DFT results

Q: What does r²SCAN give for barentsite (Na7Al(CO3)2(HCO3)2F4)?
A: The mean atomic volume is 11 Å3/atom.
In experiments on Na7Al(CO3)2(HCO3)2F4 (P-1), the volume is 10.98 Å³/atom (diffraction).